Within TPSS, trigonal BaNiZnF6 in No. 149 is found to have a largest local spin magnetic moment μ_spin of 1.710 μB.
orthorhombic Zr2AuIn2 in No. 25 was studied in r2SCAN, where its net spin moment equals 0.00 μB per atom.
Within r2SCAN+rVV10 and r2SCAN, trigonal W3MoSe6S2 in No. 156 is found to have a single-crystal elastic constant C11 of 212 GPa, a single-crystal elastic constant C12 of 46.9 GPa, a single-crystal elastic constant C13 of 11.0 GPa, a single-crystal elastic constant C33 of 48.2 GPa, a single-crystal elastic constant C44 of 15.8 GPa and a single-crystal elastic constant C14 of 0.0 GPa.
When Cu2(OH)3Cl (P21/m) is measured, the Néel temperature is 7.2 K. Within r2SCAN+U+rVV10, Cu2(OH)3Cl in P21/m is found to have a Néel point of 14 K, a T_MFA of 27 K, a Curie–Weiss temperature of -3.9 K, an energy span of the magnon dispersion of 22 meV, a largest spin-wave velocity of 2.1 km/s and a lowest magnon propagation speed of 1.0 km/s.
triclinic C12H12CuN10O6 in No. 2 was studied in r2SCAN+rVV10, where its effective density of states in the valence band at 300 K equals 1.3e+21 cm^-3, its valence-band separation Ev1 − Ev2 within the VBM spin channel equals 0.39 eV and its separation of the valence-band edges of the two spin channels equals 0.00 eV.
cubic Fe2AlSi in No. 225 was studied in r2SCAN, where its average Bader volume of Fe equals 13.5 Å³, its average Bader volume of Al equals 4.0 Å³ and its average Bader volume of Si equals 11.8 Å³.
rhombohedral Mg2CuAu4In in No. 166 was studied in r2SCAN, where its 3d orbital population per Cu atom (occupied states) equals 9.8, its centroid of the occupied Cu 3d PDOS (EF = 0) equals -2.51 eV, its 5d orbital population per Au atom (occupied states) equals 9.8, its centroid of the occupied Au 5d PDOS (EF = 0) equals -5.05 eV, its 5s orbital population per In atom (occupied states) equals 1.5 and its centroid of the occupied In 5s PDOS (EF = 0) equals -6.18 eV.
Within r2SCAN, tetragonal NiGa4Al in No. 140 is found to have a rigidity modulus of 59.0 GPa, an elastic modulus of 147 GPa, a Poisson's ratio (μ) of 0.25, a density ρ of 6.49 g/cm^3, an inverse volume compressibility of 96.8 GPa and a Ranganathan–Ostoja-Starzewski anisotropy index of 0.15.
the (110) tetragonal SrIr4B4 surface in No. 86 (terminated by half a plane of Sr over B) was studied in r2SCAN, where its γ_surf equals 1.58 J/m².
tetragonal Sr2Pt3CuSb4 in No. 115 was studied in r2SCAN, where its DOS at EF equals 0.36 per eV per atom.
trigonal La2GeI2 in No. 164 was studied in r2SCAN + SOC (remark: The undoped crystal's own electrons and holes change the coefficient by 10 μV/K or more up to 10¹⁹ per cm³ at 600 K and up to 10²⁰ at 900 K, and the second set's often at heavier doping and lower temperature too. Those values, of which some even have their sign reversed, hang on the gap, and on giving electrons and holes the same relaxation time. r2SCAN usually makes a gap too narrow. HSE06 gives these bands a gap of 0.55 eV), where its Seebeck coefficient Sa of the undoped material at 300 K equals -461 μV K⁻¹, its Seebeck coefficient Sa of the undoped material at 600 K equals -262 μV K⁻¹, its Seebeck coefficient Sa of the undoped material at 900 K equals -207 μV K⁻¹, its thermopower S (undoped, c direction, 300 K) equals -842 μV K⁻¹, its thermopower S (undoped, c direction, 600 K) equals -470 μV K⁻¹ and its thermopower S (undoped, c direction, 900 K) equals -325 μV K⁻¹.
Within LDA, tetragonal MgCd2HgS4 in No. 121 is found to have a computed Eg of 0.97 eV.
hexagonal ScNi3Ge2 in No. 194 was studied in r2SCAN, where its real dielectric function ε1(633 nm) equals -3.7 and its optical dielectric constant (imaginary part, 633 nm) equals 14.
Gd on Sr's site in SrHfSi3O9 in P-6c2 was studied in r2SCAN with HSE06 band edges, where its number of unpaired spins in the +1 charge state (4f electrons not counted) equals 0.00 and its number of unpaired spins in the 0 charge state (4f electrons not counted) equals 1.
Within r2SCAN shifted to the HSE06 gap + SOC, TlBiF4 in P21/m is found to have a refractive index at 589 nm at 25° to the c axis of 1.94, a n (λ = 589 nm, E at 32° to a) of 2.02 and a refractive index along the b axis at 589 nm of 2.06.
Within r2SCAN+rVV10, tetragonal CuInSiTe4 in No. 82 is found to have a rigidity modulus of 18.1 GPa, an elastic modulus of 46.2 GPa, a Poisson's ratio (μ) of 0.28, a density ρ of 5.51 g/cm^3, an inverse volume compressibility of 34.4 GPa and a Ranganathan–Ostoja-Starzewski anisotropy index of 1.3.
Y2TiNbSi2 in P-4m2 was studied in PET-OMat-S (machine-learned potential), where its wavenumber of the lowest-lying optical phonon at the Brillouin zone centre (negative if imaginary) equals 121.1 1/cm.
tetragonal Mg4Zn in No. 87 was studied in r2SCAN, where its single-crystal elastic constant C11 equals 64.5 GPa, its single-crystal elastic constant C12 equals 21.5 GPa, its single-crystal elastic constant C13 equals 44.2 GPa, its single-crystal elastic constant C33 equals 42.4 GPa, its single-crystal elastic constant C44 equals 31.6 GPa and its single-crystal elastic constant C66 equals 19.3 GPa.
Within r2SCAN+rVV10, AmBrCl in Pnma is found to have an electron effective mass along [100] of 0.58 m0, a c-axis electron effective mass of 0.59 m0 and an electron effective mass along b of 0.64 m0.
Within r2SCAN+rVV10, monoclinic Na3TlIn2Br6 in No. 12 is found to have a hull distance of 43 meV atom⁻¹, a cohesion energy of 2.92 eV/atom, a density ρ of 4.49 g/cm^3 and a heat of formation with spin-orbit effects included of -1.244 eV/atom.
Within PBEsol, monoclinic SnGe5S2Te4 in No. 8 (uniaxial strain ∥ [100]: +1%) is found to have a volume of 25.0 Å³/atom.
Within r2SCAN+rVV10, trigonal U3Sb2Te in No. 164 is found to have a max. atomic moment of 2.69 μB, a saturation magnetization of 0.00 T, an absolute value of the spin polarization at EF of 0.00 % and an energy advantage of parallel spin alignment over the best alternative arrangement of -18 meV per magnetic atom.
ScNbZn4 in F-43m was studied in r2SCAN, where its ΔEf equals -0.26 eV/atom.
monoclinic Au2(Se2O5)(SeO3)2 in No. 15 was studied in r2SCAN, where its electron effective mass at 5° from the a axis equals 1.5 m0, its electron effective mass along b equals 2.3 m0 and its me* (5° from c*) equals 5.4 m0.
Within r2SCAN+rVV10, orthorhombic SmTlSi in No. 63 (remark: 4f levels left out) is found to have a computed Eg of 0.00 eV.
When CuMoO4 (P-1) is measured, the volume is 11.13 Å³/atom (diffraction). Within HSE06, CuMoO4-III in P-1 (remark: not the ground state) is found to have a volume of 11.5 Å³/atom.
the (110) cubic ScAgZn2 surface in No. 216 (9.0 Å thick layer) was studied in r2SCAN, where its workfunction equals 4.14 eV.
orthorhombic Y3Ag5Zn6 in No. 71 was studied in r2SCAN, where its ΔEf equals -0.28 eV/atom.
orthorhombic Ca3MnN3 in No. 63 was studied in r2SCAN, where its r.m.s. amplitude of vibration of nitrogen parallel to the a axis at 298 K equals 0.083 Å, its rms displacement of N along the b axis at 298 K equals 0.084 Å and its u_rms,∥c(N, 298 K) equals 0.086 Å.
In the lab, Zn2PN3 (Cmc21) shows a band gap of 4.2 eV (powder, N K-edge X-ray emission and absorption spectroscopy). orthorhombic Zn2PN3 in No. 64 was studied in PBEsol+D3(BJ), where its computed Eg equals 1.49 eV.
Y4Pd2In5 in P2/m was studied in r2SCAN, where its interband imaginary permittivity ε″ at 0.5 eV equals 86, its interband imaginary permittivity ε″ at 0.75 eV equals 47, its interband imaginary permittivity ε″ at 1 eV equals 34, its interband imaginary permittivity ε″ at 1.25 eV equals 29, its interband imaginary permittivity ε″ at 1.5 eV equals 20 and its interband imaginary permittivity ε″ at 2 eV equals 15.
orthorhombic CrRhPt4 in No. 70 was studied in r2SCAN, where its net spin moment equals 0.00 μB per atom.